What is the first ionization potential of radon (Rn)? It is 1037 kJ/mol. The first ionization potential of neon (Ne) is 2081 kJ/mol. The first ionization potential of neptunium (Np) is 605 kJ/mol. Iron (Fe)'s first ionization potential is 762 kJ/mol. For bromine (Br), the first ionization potential is 1140 kJ/mol. What is the first ionization potential of vanadium (V)? It is 651 kJ/mol. The first ionization potential of thorium (Th) is 609 kJ/mol. Thallium (Tl) has a first ionization potential of 589 kJ/mol. Tables give the first ionization potential of americium (Am) as 576 kJ/mol. For tin (Sn), the first ionization potential is 709 kJ/mol.